crystal & symmetry & system & functional & remark & result & expt. \\
\hline
NaBa2Sr2B3N6 & Fmmm, #69 & constrained to the NaSr2Pb2B3N6 lattice & HSE & - & calculated E_gap 3.2 eV & - \\
YIn2IO8 & Cmmm & - & r²SCAN & - & energy above the convex hull 63 meV/atom; atomization energy per atom 4.40 eV atom⁻¹; ρ 6.07 g/cc; DFT+SOC formation energy -1.651 eV atom⁻¹ & - \\
Pd8Si2Sb & C2/m, #12 & - & r²SCAN & - & Pd 4d PDOS at EF (states/eV/Pd atom) 0.26; Si 3p PDOS at EF (states/eV/Si atom) 0.40; Sb 5s PDOS at EF (states/eV/Sb atom) 0.080; Sb 5p PDOS at EF (states/eV/Sb atom) 0.47 & - \\
α-zinc pyrovanadate & C2/c, #15 & +3% biaxial (001) strain at constant perpendicular cell length & r2SCAN0 & - & calculated lowest direct bandgap 5.282 eV & - \\
hafnium zirconate (HfZrO4) & Pc, #7 & Al_Hf–Ta_Hf complex, alloy in an ordered configuration & HSE & - & E_bind ((Al_Hf–Ta_Hf)[+1] formed from Al_Hf[0] + Ta_Hf[+1], > 0 is attractive) 0.25 eV; E_bind ((Al_Hf–Ta_Hf)[0] formed from Al_Hf[−1] + Ta_Hf[+1], > 0 is attractive) 0.39 eV; E_bind ((Al_Hf–Ta_Hf)[−1] formed from Al_Hf[−1] + Ta_Hf[0], > 0 is attractive) 0.09 eV; E_bind ((Al_Hf–Ta_Hf)[−2] formed from Al_Hf[−1] + Ta_Hf[−1], > 0 is attractive) -0.03 eV & - \\
Fe2Co5Ni3 & P3m1, #156 & Pt_Co (site 5 of 5), 20% Pt substitution & PBEsol+DMFT & - & long-time d-shell moment in the paramagnet (maximum over sites) 1.692 μB; maximum equal-time d-shell moment 2.345 μB & - \\
YAgSnS4 & Imma & - & r2SCAN shifted to the HSE06 gap & - & calculated blueshift of the absorption onset from the bandgap 0.23 eV; energy at which direct absorption first reaches 10 per micrometre 2.75 eV; direct absorption coefficient at 589 nm 6.5 per μm; limiting efficiency of a 0.5-micrometre-thick solar cell based on the direct absorption spectrum 25.1 % & - \\
YPtGa & Pnma, #62 & - & r²SCAN & - & Fermi-level DOS including spin-orbit effects 0.51 per eV per atom & - \\
La4InGe2 & I-42d, #122 & - & r²SCAN & - & In quadrupolar coupling constant CQ (absolute value) 54.1 MHz; maximum indium nuclear quadrupole resonance (NQR) frequency 9.02 MHz; electric field gradient (EFG) Vzz at germanium nuclei -3.51 ×10²¹ V/m²; (Vxx − Vyy)/Vzz at the Ge site 0.57; Ge quadrupolar coupling constant CQ (absolute value) 16.7 MHz; maximum germanium nuclear quadrupole resonance (NQR) frequency 2.70 MHz & - \\
CoFeTa4O12 & Cmmm & - & r2SCAN+U & - & spacing between the uppermost valence band and the next one of like spin 0.90 eV & - \\
Si0.81Al0.1B0.09O0.346N1.039 glass & - & - & r2SCAN+rVV10 & a learned potential made the glass & κ_min (Cahill-Pohl, 300 K) 1.5 W m-1 K-1; Cahill–Pohl κ_min in the high-temperature limit 2.3 W m-1 K-1; vL 9.49 km/s; shear wave velocity 5.46 km/s & - \\
Ca3MoO6 & P2_1/c, #14 & - & r²SCAN & - & vibrational contribution to the free energy at 50 K 62 meV/atom; vibrational contribution to the free energy at 100 K 61 meV/atom; vibrational contribution to the free energy at 200 K 51 meV/atom; vibrational contribution to the free energy at 298 K 34 meV/atom; vibrational contribution to the free energy at 600 K -55 meV/atom; vibrational contribution to the free energy at 1000 K -230 meV/atom & - \\
BaCr2Te4 & Pnma, #62 & - & r2SCAN+rVV10 & - & ΔEf -0.9 eV atom⁻¹ & - \\
Mg3LuTe4 & Cmmm, #65 & - & PET-OMat-S (machine-learned potential) & - & bulk modulus B0 42 GPa & - \\
Zr3TaPd12 & P4/mmm, #123 & - & r²SCAN & - & cell volume per atom 16 Å^3/atom & - \\
C12H8AgF6N6P & P-1, #2 & - & r2SCAN+rVV10 & - & electron density-of-states effective mass 5.2 mₑ; conduction-band effective DOS at room temperature 3e+20 per cm³; gap to the next-higher conduction band 0.54 eV; hole effective mass 1.6 mₑ; mdh* 7.0 mₑ; valence band effective density of states Nv at room temperature 4.7e+20 per cm³ & - \\
SrCa2Al6 & P6/mmm, #191 & - & r²SCAN & - & bulk modulus B0 42 GPa & - \\
C6H8O5 & P2/c, #13 & external pressure of 4 GPa & rVV10 & - & cell volume per atom 7 Å^3/atom & C6H8O5 (P2/c) at ambient pressure: volume 8.54 Å³/atom (203 K, diffraction) \\
83In2O3·5.7Ga2O3·11.3SiO2 glass & - & - & r2SCAN+rVV10 & a learned potential made the glass; this method failed its lab check; its conductivities tend to be low & harmonic Allen-Feldman heat conductivity at room temperature 0.762 W m-1 K-1; thermal diffusivity α at room temperature 0.312 mm²/s & - \\
HfPdPtZn & I-4m2, #119 & - & r²SCAN & - & density of electronic states at εF 0.23 per eV per atom & - \\
GdNiSi & I4_1md, #109 & - & HSE & - & D(E) averaged from about 0.2 eV below to about 0.2 eV above EF 0.517 states/eV per atom; spin polarization near EF 11.34 %; largest local spin magnetic moment μ_spin 7.079 μB & - \\
Ba2CaWO6 & I4/m & La on Ca's site & r2SCAN with HSE06 band edges & further charges may be stable & trap level Et − Ev (0/+1) 3.93 eV; donor ionization energy (0/+1) 0.39 eV & - \\
Mg2Ni10As3P & C2, #5 & (010) biaxial strain, ε = -1.5% & HSE & - & D(E) averaged from about 0.4 eV below to about 0.4 eV above EF 0.384 states/eV per atom; strain energy 3.475 meV/atom; mean in-plane stress (negative in compression) -2.710 GPa & - \\
orthorhombic barium disilicate & - & P_Si, in the growth regime where the defect forms most readily & r2SCAN with HSE06 band edges & - & defect formation energy at the valence band maximum (q = +1) -2.70 eV; defect formation energy at the valence band maximum (q = -1) 7.56 eV & - \\